* ScY2AlN4 (P2/m): LDA average volume per atom 11.8 Å3/atom
* FeSn2 (Fddd), ISPIN = 1: HSE06 average volume per atom 17.8 Å3/atom; vs measured: FeSn2 (I4/mcm): volume 18.97 Å³/atom (diffraction)